Within r2SCAN+rVV10, NaAg<sub>2</sub>GeF<sub>8</sub> (P2/m, No. 10) is found to have an EFG tensor eigenvalue V<sub>zz</sub> for Na of -2.21 ×10²¹ V/m², an asymmetry parameter of the electric field gradient at Na of 0.54, a Na quadrupolar coupling constant C<sub>Q</sub> (absolute value) of 5.57 MHz, a highest NQR transition frequency for Na of 2.92 MHz, an EFG tensor eigenvalue V<sub>zz</sub> for Ag of -7.79 ×10²¹ V/m² and an asymmetry parameter of the electric field gradient at Ag of 0.78. Within r2SCAN, YMg<sub>4</sub>Rh<sub>2</sub> (P4<sub>2</sub>/mnm, No. 136) is found to have an EFG tensor eigenvalue V<sub>zz</sub> for Rh of -4.48 ×10²¹ V/m² and an asymmetry parameter of the electric field gradient at Rh of 0.81. C<sub>19</sub>H<sub>17</sub>Cl<sub>2</sub>PPd (P-1, No. 2) was studied in r2SCAN+rVV10, where its EFG tensor eigenvalue V<sub>zz</sub> for P equals -3.40 ×10²¹ V/m² and its asymmetry parameter of the electric field gradient at P equals 0.19. Within r2SCAN, SrAmO<sub>4</sub> (Pbcm, No. 57) is found to have an EFG tensor eigenvalue V<sub>zz</sub> for Sr of 2.39 ×10²¹ V/m², an asymmetry parameter of the electric field gradient at Sr of 0.78, a Sr quadrupolar coupling constant C<sub>Q</sub> (absolute value) of 17.6 MHz and a highest NQR transition frequency for Sr of 2.78 MHz. TiVW2 (Immm) was studied in r2SCAN, where its EFG tensor eigenvalue V<sub>zz</sub> for Ti equals -2.34 ×10²¹ V/m², its asymmetry parameter of the electric field gradient at Ti equals 0.27, its Ti quadrupolar coupling constant C<sub>Q</sub> (absolute value) equals 14.0 MHz, its highest NQR transition frequency for Ti equals 2.97 MHz, its EFG tensor eigenvalue V<sub>zz</sub> for V equals -3.47 ×10²¹ V/m² and its asymmetry parameter of the electric field gradient at V equals 0.75. Within r2SCAN, SrLaPd<sub>2</sub>As<sub>2</sub> (P-3m1, No. 164) is found to have an EFG tensor eigenvalue V<sub>zz</sub> for Sr of -2.34 ×10²¹ V/m², an asymmetry parameter of the electric field gradient at Sr of 0.00, a Sr quadrupolar coupling constant C<sub>Q</sub> (absolute value) of 17.2 MHz, a highest NQR transition frequency for Sr of 2.87 MHz, an EFG tensor eigenvalue V<sub>zz</sub> for La of -0.96 ×10²¹ V/m² and an asymmetry parameter of the electric field gradient at La of 0.00. YSc<sub>5</sub>In<sub>2</sub> (Pbam, No. 55) was studied in r2SCAN, where its EFG tensor eigenvalue V<sub>zz</sub> for Y equals 1.04 ×10²¹ V/m², its asymmetry parameter of the electric field gradient at Y equals 0.28, its EFG tensor eigenvalue V<sub>zz</sub> for In equals 1.73 ×10²¹ V/m², its asymmetry parameter of the electric field gradient at In equals 0.36, its In quadrupolar coupling constant C<sub>Q</sub> (absolute value) equals 32.3 MHz and its highest NQR transition frequency for In equals 5.33 MHz. Within r2SCAN, Sc<sub>2</sub>OsTl (P4/mmm, No. 123) is found to have an EFG tensor eigenvalue V<sub>zz</sub> for Sc of 1.37 ×10²¹ V/m², an asymmetry parameter of the electric field gradient at Sc of 0.00, a Sc quadrupolar coupling constant C<sub>Q</sub> (absolute value) of 7.29 MHz, a highest NQR transition frequency for Sc of 1.56 MHz, an EFG tensor eigenvalue V<sub>zz</sub> for Tl of -4.94 ×10²¹ V/m² and an asymmetry parameter of the electric field gradient at Tl of 0.00. Within r2SCAN, TmMnGe (Pnma, No. 62) is found to have an EFG tensor eigenvalue V<sub>zz</sub> for Mn of 1.53 ×10²¹ V/m², an asymmetry parameter of the electric field gradient at Mn of 0.55, a Mn quadrupolar coupling constant C<sub>Q</sub> (absolute value) of 12.2 MHz, a highest NQR transition frequency for Mn of 3.48 MHz, an EFG tensor eigenvalue V<sub>zz</sub> for Ge of 5.03 ×10²¹ V/m² and an asymmetry parameter of the electric field gradient at Ge of 0.27. VIr5Ga4 (P4/mmm) was studied in r2SCAN, where its EFG tensor eigenvalue V<sub>zz</sub> for V equals 0.69 ×10²¹ V/m², its asymmetry parameter of the electric field gradient at V equals 0.19, its V quadrupolar coupling constant C<sub>Q</sub> (absolute value) equals 0.867 MHz and its highest NQR transition frequency for V equals 0.185 MHz. SrAgSn<sub>2</sub> (Cmcm, No. 63) was studied in r2SCAN, where its EFG tensor eigenvalue V<sub>zz</sub> for Sr equals 1.38 ×10²¹ V/m², its asymmetry parameter of the electric field gradient at Sr equals 0.15, its Sr quadrupolar coupling constant C<sub>Q</sub> (absolute value) equals 10.2 MHz, its highest NQR transition frequency for Sr equals 1.70 MHz, its EFG tensor eigenvalue V<sub>zz</sub> for Ag equals 2.63 ×10²¹ V/m² and its asymmetry parameter of the electric field gradient at Ag equals 0.17. Within r2SCAN+rVV10, La2YSe3 (Fddd) is found to have an EFG tensor eigenvalue V<sub>zz</sub> for Y of 0.61 ×10²¹ V/m² and an asymmetry parameter of the electric field gradient at Y of 0.28. CuInHfTe<sub>2</sub>S (Cmcm, No. 63) was studied in r2SCAN, where its EFG tensor eigenvalue V<sub>zz</sub> for Te equals 11.4 ×10²¹ V/m², its asymmetry parameter of the electric field gradient at Te equals 0.19, its EFG tensor eigenvalue V<sub>zz</sub> for S equals 2.57 ×10²¹ V/m², its asymmetry parameter of the electric field gradient at S equals 0.11, its S quadrupolar coupling constant C<sub>Q</sub> (absolute value) equals 4.31 MHz and its highest NQR transition frequency for S equals 2.16 MHz. Sc<sub>3</sub>Ir<sub>2</sub>In<sub>4</sub> (P-6, No. 174) was studied in r2SCAN, where its EFG tensor eigenvalue V<sub>zz</sub> for Sc equals 1.95 ×10²¹ V/m², its asymmetry parameter of the electric field gradient at Sc equals 0.54, its Sc quadrupolar coupling constant C<sub>Q</sub> (absolute value) equals 10.3 MHz and its highest NQR transition frequency for Sc equals 2.15 MHz. Within r2SCAN, Ru<sub>5</sub>Rh (Amm2, No. 38) is found to have an EFG tensor eigenvalue V<sub>zz</sub> for Rh of -0.58 ×10²¹ V/m² and an asymmetry parameter of the electric field gradient at Rh of 0.82. Within r2SCAN, Y<sub>6</sub>VO<sub>12</sub> (R-3, No. 148) is found to have an EFG tensor eigenvalue V<sub>zz</sub> for Y of -9.24 ×10²¹ V/m², an asymmetry parameter of the electric field gradient at Y of 0.49, an EFG tensor eigenvalue V<sub>zz</sub> for V of 2.89 ×10²¹ V/m², an asymmetry parameter of the electric field gradient at V of 0.00, a V quadrupolar coupling constant C<sub>Q</sub> (absolute value) of 3.63 MHz and a highest NQR transition frequency for V of 0.778 MHz. ZrSnSe<sub>4</sub> (Cmc2<sub>1</sub>, No. 36) was studied in r2SCAN+rVV10, where its EFG tensor eigenvalue V<sub>zz</sub> for Zr equals -2.29 ×10²¹ V/m², its asymmetry parameter of the electric field gradient at Zr equals 0.61, its Zr quadrupolar coupling constant C<sub>Q</sub> (absolute value) equals 9.73 MHz, its highest NQR transition frequency for Zr equals 2.75 MHz, its EFG tensor eigenvalue V<sub>zz</sub> for Sn equals -22.1 ×10²¹ V/m² and its asymmetry parameter of the electric field gradient at Sn equals 0.26. Within r2SCAN, Rh2B (Pnma) is found to have an EFG tensor eigenvalue V<sub>zz</sub> for B of 0.66 ×10²¹ V/m², an asymmetry parameter of the electric field gradient at B of 0.75, a B quadrupolar coupling constant C<sub>Q</sub> (absolute value) of 0.649 MHz and a highest NQR transition frequency for B of 0.353 MHz. U2Rh2Sn (P4/mbm) was studied in r2SCAN, where its EFG tensor eigenvalue V<sub>zz</sub> for Rh equals 12.1 ×10²¹ V/m², its asymmetry parameter of the electric field gradient at Rh equals 0.95, its EFG tensor eigenvalue V<sub>zz</sub> for Sn equals 6.59 ×10²¹ V/m² and its asymmetry parameter of the electric field gradient at Sn equals 0.00. Within r2SCAN, Ca(OH)<sub>2</sub> (P2<sub>1</sub>/c, No. 14) is found to have an EFG tensor eigenvalue V<sub>zz</sub> for Ca of -1.90 ×10²¹ V/m², an asymmetry parameter of the electric field gradient at Ca of 0.71, a Ca quadrupolar coupling constant C<sub>Q</sub> (absolute value) of 1.87 MHz and a highest NQR transition frequency for Ca of 0.380 MHz. Measurements on Ca(OH)2 (P-3m1) find a quadrupole coupling of 2.56 MHz (for Ca, for ⁴³Ca, by solid-state nuclear magnetic resonance, on a powder). Within r2SCAN, InGa<sub>7</sub>O<sub>12</sub> (P-1, No. 2) is found to have an EFG tensor eigenvalue V<sub>zz</sub> for In of 5.01 ×10²¹ V/m², an asymmetry parameter of the electric field gradient at In of 0.89, an In quadrupolar coupling constant C<sub>Q</sub> (absolute value) of 93.6 MHz and a highest NQR transition frequency for In of 14.6 MHz. Pd<sub>2</sub>RhSe<sub>6</sub> (C2/m, No. 12) was studied in r2SCAN+rVV10, where its EFG tensor eigenvalue V<sub>zz</sub> for Rh equals 5.13 ×10²¹ V/m² and its asymmetry parameter of the electric field gradient at Rh equals 0.24. Cs2AgGeCl5 (Cmc21) was studied in r2SCAN+rVV10, where its EFG tensor eigenvalue V<sub>zz</sub> for Ag equals 11.7 ×10²¹ V/m², its asymmetry parameter of the electric field gradient at Ag equals 0.32, its EFG tensor eigenvalue V<sub>zz</sub> for Ge equals -8.97 ×10²¹ V/m², its asymmetry parameter of the electric field gradient at Ge equals 0.23, its Ge quadrupolar coupling constant C<sub>Q</sub> (absolute value) equals 42.5 MHz and its highest NQR transition frequency for Ge equals 7.05 MHz. Within r2SCAN, Mg<sub>2</sub>Ni<sub>3</sub>In (P6<sub>3</sub>/mmc, No. 194) is found to have an EFG tensor eigenvalue V<sub>zz</sub> for Mg of -0.57 ×10²¹ V/m², an asymmetry parameter of the electric field gradient at Mg of 0.00, a Mg quadrupolar coupling constant C<sub>Q</sub> (absolute value) of 2.76 MHz, a highest NQR transition frequency for Mg of 0.829 MHz, an EFG tensor eigenvalue V<sub>zz</sub> for Ni of -3.15 ×10²¹ V/m² and an asymmetry parameter of the electric field gradient at Ni of 0.20.